First-principles data

r²SCAN predicts that Bi₃Pd₁₂Mn (P4/mmm) has a shear modulus of 46 GPa and a Young's modulus of 126 GPa.
HSE gives WHgO₄ (I4₁/a) a calculated smallest direct gap of 3.569 eV.
HSE predicts that Zn₃BeSe₄ (I4̄2m) has a calculated band gap of 3.00 eV.
r²SCAN gives MoCr5Ge2 (P-4m2) a field gradient Vzz (Mo) of 5.08 ×10²¹ V/m², a field gradient's asymmetry (Mo) of 0.03, a quadrupole coupling size (Mo) of 2.70 MHz, a highest NQR line (Mo) of 0.811 MHz, a field gradient Vzz (Ge) of -2.08 ×10²¹ V/m² and a field gradient's asymmetry (Ge) of 0.52.
HSE gives Cd₃Pd₂ (P3̄m1) a calculated band gap of 0.00 eV.
r2SCAN+rVV10 predicts that Rb3LiBr4 (Pmmn) has a shear modulus of 7 GPa and a Young's modulus of 19 GPa.
r2SCAN+U gives TlNpSnCl6 (P-31c) an electrons per atom (filled shells, Sn 5s) of 2.0, a band centre from the valence band top (filled shells, Sn 5s) of -5.07 eV, an electrons per atom (filled shells, Sn 5p) of 1.2, an electrons per atom (filled shells, Cl 3p) of 5.4 and a band centre from the valence band top (filled shells, Cl 3p) of -3.18 eV.
HSE predicts that Ru₉MoTi₂ (P3̄m1) has a density of states within about 0.4 eV of the Fermi level of 0.871 states/eV per atom.
HSE gives AlCuCoW (P4mm) a calculated band gap of 0.00 eV.
r²SCAN gives FeLaAsO (P4/nmm) a volume of 18.3 Å³ per atom. Experiment gives it a volume of 17.79 Å³/atom (diffraction).
r2SCAN+U predicts that marsturite (NaCaMn₃Si₅O₁₅H) has an elastic constant (C11) of 179 GPa, an elastic constant (C12) of 67.1 GPa, an elastic constant (C13) of 51.2 GPa, an elastic constant (C22) of 184 GPa, an elastic constant (C23) of 68.9 GPa and an elastic constant (C33) of 216 GPa.
HSE06 with spin–orbit coupling predicts that cubic ZrC has a undoped conductivity over relaxation time (300 K) of 240 ×10¹⁸ per Ω m s, a undoped conductivity over relaxation time (600 K) of 240 ×10¹⁸ per Ω m s and a undoped conductivity over relaxation time (900 K) of 240 ×10¹⁸ per Ω m s.
r²SCAN predicts that Co₃Y₂Si (R3̄m) has a field gradient Vzz (Si) of 0.63 ×10²¹ V/m² and a field gradient's asymmetry (Si) of 0.00.
DD-RSH-CAM gives Ca₄N₂S (Cmcm) a calculated band gap of 2.30 eV.
r2SCAN+rVV10 gives CdSeHBr (C2/m) (remark: elastically unstable) an elastic constant (C46) of 2.0 GPa.
r²SCAN gives Sn₂PtMg₆ (Immm) a colour CIELAB (L*) of 71, a colour CIELAB (a*) of 7, a colour CIELAB (b*) of -8 and a colour CIELAB (C*) of 11.
r²SCAN gives a (110)-oriented MnNdB₄ surface (Pbam) (NdB termination above B) a work function of 3.16 eV.
r²SCAN predicts that Ag₃Mg₈Ba₃ (Immm) has an energy of formation of -0.09 eV per atom.
r²SCAN gives Ca3B2N4 (Pnnm) a bulk modulus of 93 GPa.
r2SCAN+rVV10 gives cubic ZrRu(100) grown on triclinic HfZrO₄(110) [baddeleyite (110)], coincidence cell 3 (remark: this method failed a lab check: work of separation) a work of separation of 2.02 J/m².
r²SCAN gives AlAgGe₂As₄ (I4̄) a shear modulus of 36 GPa and a Young's modulus of 91 GPa.
PBEsol with spin–orbit coupling predicts that ThIrSi3 (I4mm) has a superconducting gap of 0.12 meV, a London penetration depth of 65 nm, a coherence length of 590 nm, a Sommerfeld coefficient with phonon enhancement of 6.5 mJ/(K² mol of formula units), a states of both spins at Fermi level of 0.38 per eV per atom and a plasma energy of 3.7 eV.
r²SCAN gives In₅Pd₆Y (Cmmm) a resistivity times mean free path along worst axis of 17.6 ×10⁻¹⁶ Ω m².
r²SCAN gives Pd₈B₂As (C2/m) a permittivity at 633 nm (ε1) of -0.66 and a permittivity at 633 nm (ε2) of 16.